| Formula | Symmetry | Case | observed | Theory | Calculated bandgap energy [eV] |
|---|---|---|---|---|---|
| SrPbBi2 | P4/mmm | - | - | hybrid DFT (HSE06) | 0.0 |
| beta′-LiNiPO$_{4}$ | - | - | LiNiPO4 (Pnma): optical gap 5.1 eV (powder, main absorption edge in diffuse reflectance) | hybrid DFT (HSE06) | 5.1 |
| Gd2H4Se | R-3m | - | - | hybrid DFT (HSE06) | 2.1 |
| InHfF6 | Fm-3m | - | - | hybrid DFT (HSE06) | 1.6 |
| Ca$_{2}$ReNi$_{2}$ | C2/m, monoclinic | in the Ca$_{2}$MnNi$_{2}$ lattice | - | hybrid DFT (HSE06) | 0.0 |
| Sr2C3 | C2/m | start: r²SCAN | - | GW (G0W0@r2SCAN) | 1.9 |
| tetradymite (Bi$_{2}$Te$_{2}$S) | - | sheared by +1.12% between the [1$\bar{1}$00] and [0001] axes | unstrained Bi2Te2S (R-3m): band gap 0.22 eV (polycrystal, from the Seebeck coefficient against temperature) | TASK | 1.1 |
| SrAu$_{2}$GeS$_{2}$Se$_{2}$ | C2, monoclinic | - | - | DD-RSH-CAM | 2.1 |
| AcGaZrO$_{5}$ | C2/c, monoclinic | - | - | hybrid DFT (HSE06) | 5.6 |
| CaMg$_{5}$Se$_{6}$ | C2/m, monoclinic | (100) biaxial strain, ε = -1% | - | PBE0 | 3.7 |
| BaIn$_{2}$Sb$_{4}$ | Pnma, orthorhombic | - | band gap 0.1 eV (approximate) | hybrid DFT (HSE06) | 0.6 |
| CaGaP | P4/nmm | - | - | hybrid DFT (HSE06) | 0.0 |
| Ba$_{2}$Ti$_{7}$O$_{16}$ | R$\bar{3}$, rhombohedral | - | - | hybrid DFT (HSE06) | 4.0 |
| Y$_{4}$As$_{3}$S | Cmmm, orthorhombic | - | - | HISS | 0.0 |
| AgNiVO$_{4}$ | R$\bar{3}$, rhombohedral | - | - | hybrid DFT (HSE06) | 3.7 |
| melilite-type Sr$_{2}$CdGe$_{2}$OS$_{6}$ | - | - | band gap 2.95 eV (tetragonal) | RPBE | 2.3 |
| Cs$_{2}$Sr$_{2}$PAs | P4mm, tetragonal | (001) biaxial strain, ε = -1.5% | - | WC | 1.1 |
| Pb$_{4}$CdSTe$_{4}$ | R$\bar{3}$m, rhombohedral | - | - | B3PW91 | 1.2 |
| V$_{4}$Pt$_{5}$Ge$_{5}$ | I$\bar{4}$, tetragonal | - | - | hybrid DFT (HSE06) | 1.3 |
| Ti$_{4}$Mn$_{3}$Fe | P4/mmm, tetragonal | - | - | DFT (r2SCAN) | 0.0 |
| C$_{4}$H$_{9}$NO$_{4}$Se | Pc, monoclinic | - | - | RS-DDH | 7.1 |
| Na$_{2}$FeGeS$_{4}$ | I$\bar{4}$, tetragonal | - | - | hybrid DFT (HSE06) | 2.8 |
| SrNi2Ti2O7 | Fmm2 | - | - | hybrid DFT (HSE06) | 3.9 |
| TaPd$_{6}$Zn | P4/mmm, tetragonal | - | - | DFT (LDA) | 0.0 |
| zinc-blende ZnTe | - | +1.2% axial strain in the [110] direction | unstrained ZnTe (sphalerite, F-43m): band gap 2.25 eV (at Γ) | RS-DDH | 2.0 |
| TiBe$_{15}$Si$_{16}$As$_{32}$ | I$\bar{4}$, tetragonal | - | - | DFT (r2SCAN) | 0.5 |
| KAg2(SeO3)2 | P-1 | - | - | hybrid DFT (HSE06) | 0.9 |
| MoO$_{3}$ | P6$_{3}$, hexagonal | - | MoO3 (Pnma): band gap 2.9 eV (crystalline) | hybrid DFT (HSE06) | 3.6 |
| HfTiInGa | P4mm, tetragonal | - | - | HSE12s+SOC | 0.0 |
| BaCaGeSe$_{4}$ | P2$_{1}$/m, monoclinic | - | - | r2SCAN+rVV10 | 1.9 |
| RbCsNa$_{2}$SeS | Imm2, orthorhombic | - | - | hybrid DFT (HSE06) | 3.1 |
| Rb2Pu3O8(TeO3)2 | P-1 | - | - | hybrid DFT (HSE06) | 2.9 |